DFT results

* SrRhPdSi2 (space group I-4m2): r²SCAN average volume per atom 18.1 Å³/atom
* Hf2ZrSn2Se10 (space group P-3m1), +1% biaxial strain in the (0001) plane: rev-vdW-DF2 average volume per atom 25.9 Å³/atom
* rock-salt MgSe (space group Fm-3m): WC average volume per atom 20.3 Å³/atom
* Al28V (space group I-43m): r²SCAN average volume per atom 16.2 Å³/atom
* AgPd2RhMg4 (space group R-3m): r²SCAN average volume per atom 15.9 Å³/atom
* Ge2N (space group P21/c): r²SCAN average volume per atom 19.8 Å³/atom
* Ba2Te3O8 (space group C2/c): r²SCAN+rVV10 average volume per atom 24.2 Å³/atom
* Sn3Pd2La3 (space group Cmcm): r²SCAN average volume per atom 26.6 Å³/atom
* FeNb3Ta4 (space group P4/mmm): r²SCAN average volume per atom 17.1 Å³/atom
* SnRuMnNb (space group F-43m): r²SCAN average volume per atom 16.2 Å³/atom
* Ag2RbCs2F7 (space group I4/mmm): r²SCAN average volume per atom 18.8 Å³/atom
* CoFe3Cr2P6O24 (space group R3): r²SCAN+U average volume per atom 11.7 Å³/atom
* C8H7BF3K (space group Pca21): r²SCAN+rVV10 average volume per atom 11.3 Å³/atom
* YbNiIr (space group Imma): r²SCAN average volume per atom 16.1 Å³/atom
* CdSn5Te6 (space group C2/m), +2% [010] uniaxial strain: r²SCAN average volume per atom 31.8 Å³/atom
* Nd5Bi3 (space group P63/mcm): r²SCAN+rVV10 average volume per atom 31.6 Å³/atom
* FeCrNbTa (space group P4mm): r²SCAN average volume per atom 14.6 Å³/atom
* Sn2In2Sr3 (space group Immm): r²SCAN average volume per atom 34.2 Å³/atom
* ordered Ga0.5Al0.5Sb (space group P-4m2): PET-OMAD-S (machine-learned potential) average volume per atom 28.8 Å³/atom
* ZnCu2O3 (space group I-4m2): r²SCAN+U average volume per atom 11.2 Å³/atom
* VCu3S3Se (space group R3m), +0.75% [11-20] uniaxial strain: PBEsol average volume per atom 19.3 Å³/atom
* Ga4In3P2As5 (space group Cm): r²SCAN+D3(BJ)-ATM average volume per atom 24.1 Å³/atom
* V2NiO6 (space group P-1): r²SCAN+U average volume per atom 10.9 Å³/atom [observed: volume = 10.88 Å³/atom (diffraction)]
* PbSnO3 (space group R3m): PET-OMat-S (machine-learned potential) average volume per atom 14.4 Å³/atom [observed: PbSnO3 (Fd-3m): volume = 15.39 Å³/atom (diffraction)]